half-Heusler BiPdSc [F-43m] by r²SCAN => min. optical phonon freq. at Γ (imag. as negative) 147.9 1/cm, isotropically averaged linear thermal expansion coefficient (TEC) at 300 K 10.67 ×10⁻⁶ K⁻¹, thermodynamic Grüneisen parameter γth at 300 K 1.762, heat capacity at constant pressure (300 K) 72.96 J/(mol K), standard entropy at 298.15 K 113.25 J/(mol K)
rammelsbergite (NiAs2) [Pnnm] by r²SCAN => min. optical phonon freq. at Γ (imag. as negative) 125.4 1/cm, isotropically averaged linear thermal expansion coefficient (TEC) at 300 K 9.104 ×10⁻⁶ K⁻¹, thermodynamic Grüneisen parameter γth at 300 K 1.426, heat capacity at constant pressure (300 K) 70.62 J/(mol K), standard entropy at 298.15 K 87.30 J/(mol K)
CdHgSTe [R3m] by PET-OMAD-S (machine-learned potential) => min. optical phonon freq. at Γ (imag. as negative) 19.55 1/cm, isotropically averaged linear thermal expansion coefficient (TEC) at 300 K 4.852 ×10⁻⁶ K⁻¹, thermodynamic Grüneisen parameter γth at 300 K 0.496, heat capacity at constant pressure (300 K) 96.20 J/(mol K), standard entropy at 298.15 K 185.64 J/(mol K)
famatinite-type In0.75Ga0.25As by GGA-PBEsol => min. optical phonon freq. at Γ (imag. as negative) 53.01 1/cm, isotropically averaged linear thermal expansion coefficient (TEC) at 300 K 4.979 ×10⁻⁶ K⁻¹, thermodynamic Grüneisen parameter γth at 300 K 0.595, heat capacity at constant pressure (300 K) 47.46 J/(mol K), standard entropy at 298.15 K 75.84 J/(mol K)
AlNiRuTi [F-43m] by r²SCAN => min. optical phonon freq. at Γ (imag. as negative) 200.9 1/cm, isotropically averaged linear thermal expansion coefficient (TEC) at 300 K 8.006 ×10⁻⁶ K⁻¹, thermodynamic Grüneisen parameter γth at 300 K 1.694, heat capacity at constant pressure (300 K) 92.80 J/(mol K), standard entropy at 298.15 K 105.16 J/(mol K)
AuK2Sb [Cmcm] by GGA-PBEsol => min. optical phonon freq. at Γ (imag. as negative) 31.95 1/cm, isotropically averaged linear thermal expansion coefficient (TEC) at 300 K 33.67 ×10⁻⁶ K⁻¹, thermodynamic Grüneisen parameter γth at 300 K 1.443, heat capacity at constant pressure (300 K) 102.20 J/(mol K), standard entropy at 298.15 K 199.56 J/(mol K)
AgCuAl2Se4 [I-42m] by r²SCAN => min. optical phonon freq. at Γ (imag. as negative) 54.17 1/cm, isotropically averaged linear thermal expansion coefficient (TEC) at 300 K 6.822 ×10⁻⁶ K⁻¹, thermodynamic Grüneisen parameter γth at 300 K 0.820, heat capacity at constant pressure (300 K) 185.60 J/(mol K), standard entropy at 298.15 K 284.00 J/(mol K)
Cd2CaAs2 [P-3m1] by GGA-PBEsol => min. optical phonon freq. at Γ (imag. as negative) 63.75 1/cm, isotropically averaged linear thermal expansion coefficient (TEC) at 300 K 15.24 ×10⁻⁶ K⁻¹, α⊥c(300 K) 12.73 ×10⁻⁶ K⁻¹, c-axis coefficient of thermal expansion (CTE) at 300 K 20.27 ×10⁻⁶ K⁻¹, thermodynamic Grüneisen parameter γth at 300 K 1.495, heat capacity at constant pressure (300 K) 122.85 J/(mol K)
magnesium metastannate (MgSnO3) [R32] by PET-OMAD-S (machine-learned potential) => min. optical phonon freq. at Γ (imag. as negative) 193.4 1/cm, isotropically averaged linear thermal expansion coefficient (TEC) at 300 K 7.657 ×10⁻⁶ K⁻¹, thermodynamic Grüneisen parameter γth at 300 K 1.269, heat capacity at constant pressure (300 K) 95.85 J/(mol K), standard entropy at 298.15 K 84.30 J/(mol K)
CuPt-ordered Ga0.5Al0.5As by GGA-PBEsol => min. optical phonon freq. at Γ (imag. as negative) 52.54 1/cm, isotropically averaged linear thermal expansion coefficient (TEC) at 300 K 5.583 ×10⁻⁶ K⁻¹, α⊥c(300 K) 5.833 ×10⁻⁶ K⁻¹, c-axis coefficient of thermal expansion (CTE) at 300 K 5.083 ×10⁻⁶ K⁻¹, thermodynamic Grüneisen parameter γth at 300 K 0.671, heat capacity at constant pressure (300 K) 45.76 J/(mol K)
Au2Cu [I4/mmm] by PET-OMAD-S (machine-learned potential) => min. optical phonon freq. at Γ (imag. as negative) 69.86 1/cm, isotropically averaged linear thermal expansion coefficient (TEC) at 300 K 15.03 ×10⁻⁶ K⁻¹, thermodynamic Grüneisen parameter γth at 300 K 2.641, heat capacity at constant pressure (300 K) 75.36 J/(mol K), standard entropy at 298.15 K 129.81 J/(mol K)
Ag3Ge [Pm-3m] by PET-OMAD-S (machine-learned potential) => min. optical phonon freq. at Γ (imag. as negative) 82.04 1/cm, isotropically averaged linear thermal expansion coefficient (TEC) at 300 K 22.81 ×10⁻⁶ K⁻¹, thermodynamic Grüneisen parameter γth at 300 K 2.817, heat capacity at constant pressure (300 K) 103.28 J/(mol K), standard entropy at 298.15 K 182.48 J/(mol K)
iron arsenide sulfide (FeAsS) [P21/c], pressurized to 1.5 GPa by r²SCAN => min. optical phonon freq. at Γ (imag. as negative) 149.4 1/cm, isotropically averaged linear thermal expansion coefficient (TEC) at 300 K 7.178 ×10⁻⁶ K⁻¹, thermodynamic Grüneisen parameter γth at 300 K 1.387, heat capacity at constant pressure (300 K) 63.81 J/(mol K), standard entropy at 298.15 K 60.78 J/(mol K) [expt.: FeAsS (P21/c) at ambient pressure: linear thermal expansion coefficient 10.3 10⁻⁶/K (300 to 673 K, in situ synchrotron X-ray diffraction), heat capacity 68.43 J/(mol K) (298.15 K, calorimetry from 5 K to above 600 K); FeAsS (arsenopyrite, P21/c) at ambient pressure: standard entropy 68.5 J/(mol K) (298 K)]
BaCa2Bi2 [P-3m1] by r²SCAN => min. optical phonon freq. at Γ (imag. as negative) 54.55 1/cm, isotropically averaged linear thermal expansion coefficient (TEC) at 300 K 13.46 ×10⁻⁶ K⁻¹, α⊥c(300 K) 12.18 ×10⁻⁶ K⁻¹, c-axis coefficient of thermal expansion (CTE) at 300 K 16.03 ×10⁻⁶ K⁻¹, thermodynamic Grüneisen parameter γth at 300 K 1.175, heat capacity at constant pressure (300 K) 123.35 J/(mol K)
Cd3BeTe4 [I-42m] by r²SCAN => min. optical phonon freq. at Γ (imag. as negative) 41.82 1/cm, isotropically averaged linear thermal expansion coefficient (TEC) at 300 K 7.100 ×10⁻⁶ K⁻¹, thermodynamic Grüneisen parameter γth at 300 K 0.768, heat capacity at constant pressure (300 K) 189.76 J/(mol K), standard entropy at 298.15 K 338.64 J/(mol K)
ordered Sn0.25Si0.75O2 [Cmmm] by GGA-PBEsol => min. optical phonon freq. at Γ (imag. as negative) 176.9 1/cm, isotropically averaged linear thermal expansion coefficient (TEC) at 300 K 4.869 ×10⁻⁶ K⁻¹, thermodynamic Grüneisen parameter γth at 300 K 1.272, heat capacity at constant pressure (300 K) 47.37 J/(mol K), standard entropy at 298.15 K 33.51 J/(mol K)